DFT results

According to DFT-r2SCAN, Ba3 Mo1 O9 Pu2 (P2/m) has a magnetic moment of 0.67 μB/atom.

According to DFT-r2SCAN, Cu1 F4 Pd1 (P21/c) (remark: the magnetic order is undecided) has a magnetic moment of 0.17 μB/atom.

According to DFT-r2SCAN, V3Ni10Cu5Pb2 (Pmm2) (remark: the magnetic order is undecided) has a magnetic moment of 0.00 μB/atom.

According to DFT-r2SCAN, Ag1 Ba2 La1 (P4mm) has a magnetic moment of 0.00 μB/atom.

At the DFT-r2SCAN level, H1 V2 Zr1 (C2) shows a magnetic moment of 0.00 μB/atom.

At the DFT-PBEsol level, Fe3 Ge1 (Fm-3m) shows a magnetic moment of 1.28 μB/atom. Experiment gives it a saturation moment per atom of 1.323 μB (saturation magnetisation).

According to DFT-PBEsol, Au1 Eu1 Ge1 Zn2 (I4mm) has a magnetic moment of 1.36 μB/atom.

According to DFT-r2SCAN, Y10In3Bi3 (P-62m) has a magnetic moment of 0.08 μB/atom.